Computed values

Sc3Cu2Al4 (C2/m) by r²SCAN => 3d-projected local density of states at the Fermi level per eV per scandium atom 1.13, 3d-projected local density of states at the Fermi level per eV per copper atom 0.16, 3p-projected local density of states at the Fermi level per eV per aluminum atom 0.32
TlTiWO5F(100) surface (Ima2) by r²SCAN => surface energy per unit area 0.7 J m-2
Si5H8Cl4 (I-4) by r2SCAN+rVV10 => m_e* in the ab plane 0.62 m0, c-axis electron effective mass 0.56 m0
Ba2FeSbS5(010) surface (Pnma), terminated by Ba over S by r2SCAN+rVV10 => local moment on the iron atoms nearest the surface 3.50 Bohr magnetons
Ir5Zn2AlB2 (P4/mbm) by r²SCAN => first-neighbor distance r(Ir–B) 2.15 Å, first-neighbor distance r(Ir–Al) 2.54 Å, first-neighbor distance r(Zn–B) 2.60 Å
Cs3BiV2O8 (P-3m1) by r²SCAN => elastic modulus c11 102 GPa, elastic modulus c12 37.7 GPa, elastic modulus c13 26.4 GPa, elastic modulus c33 57.1 GPa, elastic modulus c44 12.2 GPa, elastic modulus c14 -8.9 GPa
Sc4Ti2N3S3 (C2/c) by HSE06 => calculated band gap 0.0 eV
Hf2HgI2Br2 (C2/m), on the lattice of Ti2HgI2Br2 by PET-OMAD-S (machine-learned potential) => lowest ω_opt(Γ) (< 0 if imaginary) 18.90 1/cm
SiS2, two-dimensional crystal, bilayer, one layer rotated by 180°, S directly above S by r2SCAN+D3(BJ) => binding energy per unit area between the two layers 0.206 J m-2
Ag2Zn2Ga (P4/mbm) by r²SCAN => perceptual lightness L* 93, CIELAB red-green coordinate a* 0.00, CIELAB b* 2, C* value in CIELAB color space 2
K2PbUS4 (P2/m) by r2SCAN+rVV10 shifted to the HSE06 gap => calculated absorption onset relative to the band gap 0.25 eV, lowest photon energy with direct absorption coefficient α_dir ≥ 10 μm⁻¹ 3.14 eV, direct optical absorption coefficient α at λ = 589 nm 0.00 per μm, ideal solar conversion efficiency of a 0.5 micron thick PV cell without phonon-assisted absorption 7.1 %
Y4MgAg3 (Pmmm) by r²SCAN => resistivity–mean free path product along the worst axis 24.6 ×10⁻¹⁶ Ω m²
K2NpGeS4 (P2/m) by r2SCAN+rVV10 => formation energy per atom -1.4 eV atom⁻¹
titanite-type CaGe2O5 (C2/c), europium at the calcium position (Eu_Ca) by r2SCAN with HSE06 band edges => (+1/0) donor level above the valence band 3.10 eV, (+1/0) donor level below the conduction band 1.53 eV
L1₀-ordered AgAu by PBEsol with spin–orbit coupling => plasma frequency 8.0 eV, RMS Fermi speed 1.23 ×10⁶ m/s, ω_log 10 meV, Allen–Dynes root-mean-square phonon frequency ω_2 12 meV, λ⟨(ħω)²⟩ 23 meV², median phonon energy weighted by α²F(ω)/ω 11 meV [experiment: Au0.5Ag0.5 (alloy, Fm-3m): plasma energy 9.02 eV (film, Drude term of a Drude plus two-critical-point model)]
Y2Ni4IrGa3 (P-4m2) by r²SCAN => Ga 4s electron count per atom (filled states) 1.2, centre of gravity of the occupied Ga 4s states with respect to the Fermi energy -7.20 eV, Ga 4p electron count per atom (filled states) 2.5, centre of gravity of the occupied Ga 4p states with respect to the Fermi energy -3.14 eV
Mg14InGa (P4/mmm) by r²SCAN => real part ε_1 of the complex permittivity for 633 nm light -31, ε″(633 nm) 13
RaMn(SO4)2 (C2/m) by r2SCAN+U => hull distance 18 meV/atom, density 4.32 g/cm3, ΔH_f (incl. SOC) -2.162 eV atom⁻¹
Li2NiMn2TiO8 (C2/m) by r2SCAN+U => largest sphere-integrated spin magnetic moment 2.64 Bohr magnetons
Mg2HfO4 (C2/m), at 600 K by r²SCAN => a-axis phonon thermal conductivity κ_ph 4.5 W/mK, phonon thermal conductivity along b 8.0 W/mK, lattice thermal conductivity κ_l in the c direction 5.5 W/mK
Sr2MgTeO6 (C2/m), tellurium vacancy defect (Vac_Te) by r2SCAN with HSE06 band edges => (+4/+3) transition level above the valence band 0.22 eV, (+4/+3) transition level below the conduction band 4.37 eV, (+3/+2) triple donor level above the valence band 1.05 eV, (+3/+2) triple donor level below the conduction band 3.54 eV, (-1/-2) double acceptor level above the valence band 2.42 eV, (-1/-2) double acceptor level below the conduction band 2.17 eV
La5Pt2Ge5 (C2/m) by r²SCAN => ħω_p 1.91 eV, root-mean-square Fermi velocity 2.92 ×10⁵ m/s, electrical resistivity times electron MFP 42.1 ×10⁻¹⁶ Ω m², smallest intraband plasma frequency 1.53 eV, largest principal value of ω_p 2.16 eV, resistivity scaling figure of merit ρλ for the best axis 35.9 ×10⁻¹⁶ Ω m²
HfRhPt (P63/mmc) by r²SCAN => bulk modulus K 221 GPa
Y4Pd12Al (Im-3m) by r²SCAN => optical reflectivity R at 450 nm 56 %, optical reflectivity R at 550 nm 57 %, optical reflectivity R at 633 nm 55 %, optical reflectivity R at 650 nm 54 %
SrB4O7 (Pmn21) by r2SCAN0 (remark: without LO-TO splitting) => highest-frequency Γ mode without LO–TO splitting 1393 1/cm
cubic InP (F-43m) by B3LYP => static relative permittivity 13 [experiment: static permittivity 12.5 (cubic, 298 K)]
Cs2PdCl2F4 (I4/mmm) by r²SCAN => m_e* in the ab plane 4.2 m0, c-axis electron effective mass 0.38 m0
RbBaNbS4 (P21/m) by r2SCAN+rVV10 => formation energy per atom -1.7 eV atom⁻¹
amorphous Ta0.5Bi0.3Ti0.2O2.1 by r2SCAN+rVV10 (remark: a learned potential made the glass) => ε_∞ 4.79, total static dielectric constant 25.6
Cu2HgSiTe3Se (Cm), holes in the valence band by r2SCAN with spin–orbit coupling (remark: The undoped crystal's own electrons and holes change the coefficient by 10 μV/K or more up to 10¹⁸ per cm³ at 300 K, up to 10¹⁹ at 600 K and up to 10²⁰ at 900 K, and the second set's often at heavier doping and lower temperature too. Those values, of which some even have their sign reversed, hang on the gap, and on giving electrons and holes the same relaxation time. r2SCAN usually makes a gap too narrow. HSE06 gives these bands a gap of 0.59 eV) => Seebeck coefficient α for a doping density of 1e+18/cm³ at 900 K -60 μV K⁻¹, Seebeck coefficient α for a doping density of 1e+19/cm³ at 900 K -8 μV K⁻¹, Seebeck coefficient α for a doping density of 1e+20/cm³ at 900 K 195 μV K⁻¹, Seebeck coefficient α for a doping density of 1e+21/cm³ at 900 K 119 μV K⁻¹
Aurivillius-phase SrBi2Ta2O9 (Cmc21), holes by r2SCAN with spin–orbit coupling => Seebeck coefficient α for a doping density of 1e+18/cm³ at 900 K 841 μV K⁻¹, Seebeck coefficient α for a doping density of 1e+19/cm³ at 900 K 643 μV K⁻¹, Seebeck coefficient α for a doping density of 1e+20/cm³ at 900 K 444 μV K⁻¹, Seebeck coefficient α for a doping density of 1e+21/cm³ at 900 K 246 μV K⁻¹
MnGeO4 (Cmmm) by r2SCAN+U => Curie-Weiss temperature θ_CW -24 K